First-principles data

La7Bi2SbN2 (I4/mmm) by r²SCAN+rVV10 -> La 5d contribution to N(E<sub>F</sub>) in states per eV per La atom 1.08, La 4f contribution to N(E<sub>F</sub>) in states per eV per La atom 0.14, Bi 6s contribution to N(E<sub>F</sub>) in states per eV per Bi atom 0.006, Bi 6p contribution to N(E<sub>F</sub>) in states per eV per Bi atom 0.12, Sb 5s contribution to N(E<sub>F</sub>) in states per eV per Sb atom 0.009, Sb 5p contribution to N(E<sub>F</sub>) in states per eV per Sb atom 0.15
amorphous Al45Si39Mg8Sc8 oxide by HSE (remark: a learned potential made the glass) -> calculated bandgap energy with band tails included 5.736 eV
diaspore (AlO(OH)) (Pnma) by r²SCAN -> hole eff. mass (a direction) 1.8 m₀, hole effective mass along the c axis 2.9 m₀, hole effective mass along b 5.2 m₀
LiLu<sub>2</sub>OsO<sub>6</sub> (P2<sub>1</sub>/c) by r²SCAN -> mean atoms-in-molecules (AIM) basin volume for Li 2.9 Å3, mean atoms-in-molecules (AIM) basin volume for Lu 11.6 Å3, mean atoms-in-molecules (AIM) basin volume for Os 10.4 Å3, mean atoms-in-molecules (AIM) basin volume for O 12.3 Å3
Hf<sub>6</sub>RuBi<sub>2</sub> (P-62m) by r²SCAN -> 11 component of the elastic stiffness tensor in Voigt notation 192 GPa, 12 component of the elastic stiffness tensor in Voigt notation 107 GPa, 13 component of the elastic stiffness tensor in Voigt notation 81.5 GPa, 33 component of the elastic stiffness tensor in Voigt notation 184 GPa, 44 component of the elastic stiffness tensor in Voigt notation 78.2 GPa
Bi<sub>2</sub>MgSe<sub>4</sub> (R-3m), fluorine replacing selenium (F<sub>Se</sub>), 6c site at fractional coordinates (0, 0, 0.3), growth optimized for forming this defect by r²SCAN+rVV10 with HSE06 band edges (remark: further charges may be stable) -> defect formation energy at mid-gap 1.57 eV
KOH (P2<sub>1</sub>/c) by BEEF-vdW -> lattice constant a 6.307 Å, b-axis lattice constant 4.081 Å, c-axis lattice parameter 8.152 Å, crystallographic angle β 115.11 deg [experiment: a = 5.947 Å (77 K, neutron powder diffraction, on the paper's own axes)]
CaFe<sub>2</sub>NpO<sub>6</sub> (P1) by r²SCAN+U -> magnetic polarization J 0.091 T
AlB3N3P (Amm2) by r²SCAN -> refractive index n (λ = 193 nm) 2.392, optical constant k at λ = 193 nm 1.474
TlCd<sub>5</sub>O(OH)<sub>6</sub>F<sub>5</sub> (P1) by r²SCAN+rVV10 -> crystallographic density D<sub>x</sub> 6.02 g/cm^3, energy above the lowest-energy combination of other phases 13 meV per atom, cohesive energy E<sub>c</sub> 3.56 eV per atom
tavorite LiFe(PO<sub>4</sub>)(OH), at 600 kelvin by r²SCAN+U -> median free path of the heat carriers 12 nm, median group velocity of heat-carrying phonons 3.8 km s⁻¹, median lifetime of the phonons responsible for heat conduction 3.0 ps
VNiSi (Pnma) by GGA-PBEsol -> elastic Debye temperature θ<sub>D</sub> 569.8 K